BLYP predicts that Ca2AuMg (space group P4/mmm, no. 123) (remark: without LO-TO splitting) has a highest Γ-point phonon frequency of 239 cm⁻¹.
PET-MAD-S 1.6 (machine-learned potential) predicts that NbWSiC3 (space group P3m1, no. 156) (remark: without LO-TO splitting) has a highest Γ-point phonon frequency of 792 cm⁻¹.
r2SCAN+U predicts that Bi3FeO6 (space group Cmc2_1, no. 36) (remark: has imaginary modes; without LO-TO splitting) has a highest Γ-point phonon frequency of 618 cm⁻¹.
DFT-r2SCAN predicts that OsSb2 (space group Pnnm) (remark: without LO-TO splitting) has a highest Γ-point phonon frequency of 232 cm⁻¹.
r2SCAN+U predicts that CaMgCrO4F (space group C2/c, no. 15) (remark: has imaginary modes; without LO-TO splitting) has a highest Γ-point phonon frequency of 877 cm⁻¹.
PET-OMat-S (machine-learned potential) gives LaRuGe2 (space group R-3m, no. 166) (fixed LaNiGe2 cell) (remark: without LO-TO splitting) a highest Γ-point phonon frequency of 247 cm⁻¹.
MACE-MPA-0 (machine-learned potential) predicts that BaLaZr2O6 (space group P4/mmm, no. 123) (remark: without LO-TO splitting) has a highest Γ-point phonon frequency of 604 cm⁻¹.
SevenNet-l3i5 (machine-learned potential) predicts that Hf2CO (space group I4_1/amd, no. 141) (remark: without LO-TO splitting) has a highest Γ-point phonon frequency of 619 cm⁻¹.
MEAM (force field) predicts that L12 CrNi3 (space group Pm-3m) (+1% uniaxial strain along [001]) (remark: without LO-TO splitting) has a highest Γ-point phonon frequency of 276 cm⁻¹.
PET-OMAD-S (machine-learned potential) predicts that InGa2AlAs4 (space group Pmm2, no. 25) (-0.8% biaxial strain parallel to (001)) (remark: without LO-TO splitting) has a highest Γ-point phonon frequency of 364 cm⁻¹.
DFT-PBEsol gives CuNiSn (space group P4_2/mmc, no. 131) (remark: without LO-TO splitting) a highest Γ-point phonon frequency of 282 cm⁻¹.
PET-OMat-S (machine-learned potential) predicts that La2RuFeSi4 (space group Amm2, no. 38) (remark: without LO-TO splitting) has a highest Γ-point phonon frequency of 427 cm⁻¹.
DFT-r2SCAN predicts that Ca3Zn2P4 (space group C2/m, no. 12) (remark: without LO-TO splitting) has a highest Γ-point phonon frequency of 429 cm⁻¹.
PBE0 gives Zn2Ti3O8 (space group P-1, no. 2) (remark: without LO-TO splitting) a highest Γ-point phonon frequency of 787 cm⁻¹.
DFT-r2SCAN gives Sc2S3 (space group Fddd, no. 70) (remark: without LO-TO splitting) a highest Γ-point phonon frequency of 376 cm⁻¹.
MACE-MPA-0 (machine-learned potential) gives GaBAs2 (space group R3m) (at 5 GPa) (remark: without LO-TO splitting) a highest Γ-point phonon frequency of 412 cm⁻¹.
DFT-PBEsol predicts that LuSbO4 (space group I4_1/a, no. 88) (remark: doubtful: two programs disagree under PBEsol; without LO-TO splitting) has a highest Γ-point phonon frequency of 711 cm⁻¹.
DFT-r2SCAN gives Cs2KFe(CN)6 (space group P2_1/c, no. 14) (remark: without LO-TO splitting) a highest Γ-point phonon frequency of 2181 cm⁻¹.
DFT-r2SCAN predicts that Ta2WSiC4 (space group P3m1, no. 156) (+1.6% biaxial strain parallel to (0001)) (remark: without LO-TO splitting) has a highest Γ-point phonon frequency of 714 cm⁻¹.
DFT-PBEsol gives ordered Hf0.5Ti0.5O2 (space group P2_1/m, no. 11) (remark: without LO-TO splitting) a highest Γ-point phonon frequency of 730 cm⁻¹.
DFT-r2SCAN gives Ca2MgRuO6 (space group P2_1/c, no. 14) (remark: without LO-TO splitting) a highest Γ-point phonon frequency of 745 cm⁻¹.
DFT-HSE06 predicts that Ba3CdTi4O12 (space group Im-3m, no. 229) (remark: without LO-TO splitting) has a highest Γ-point phonon frequency of 767 cm⁻¹.
r2SCAN+rVV10 gives CrP2Se6 (space group R3, no. 146) (remark: without LO-TO splitting) a highest Γ-point phonon frequency of 493 cm⁻¹.
EAM (force field) gives Ta4W4Mo3 (space group C2/m, no. 12) (remark: without LO-TO splitting) a highest Γ-point phonon frequency of 240 cm⁻¹.
DFT-PBEsol gives NaAlSnTeSe3 (space group P1, no. 1) (under 4 GPa pressure) (remark: without LO-TO splitting) a highest Γ-point phonon frequency of 392 cm⁻¹.
DFT-r2SCAN gives Hg4SSe2Te (space group I-42m, no. 121) (remark: without LO-TO splitting) a highest Γ-point phonon frequency of 235 cm⁻¹.
DFT-r2SCAN gives half-Heusler ZrNiGe (space group F-43m) (+3% biaxial strain in the (001) plane) (remark: without LO-TO splitting) a highest Γ-point phonon frequency of 243 cm⁻¹.
PET-MAD-S 1.6 (machine-learned potential) gives Sn4SSe2Te (space group P4mm) (remark: without LO-TO splitting) a highest Γ-point phonon frequency of 223 cm⁻¹.
DFT-PBEsol predicts that Zr3V2C3N2 (space group I4/mmm, no. 139) (remark: without LO-TO splitting) has a highest Γ-point phonon frequency of 716 cm⁻¹.
DFT-PBEsol predicts that NaPS2 (space group C2/c) (remark: without LO-TO splitting) has a highest Γ-point phonon frequency of 466 cm⁻¹.
PET-OMat-S (machine-learned potential) predicts that TlPbIBr2 (space group Cmc2_1, no. 36) (remark: without LO-TO splitting) has a highest Γ-point phonon frequency of 125 cm⁻¹.
DFT-r2SCAN gives rhombohedral BaBiO3 (ε = +1.6% along [0001], all other strain components zero) (remark: without LO-TO splitting) a highest Γ-point phonon frequency of 505 cm⁻¹. In the lab, unstrained BaBiO3 (monoclinic distorted perovskite, C2/m) shows a highest zone-centre phonon of 570 cm⁻¹ (Raman scattering).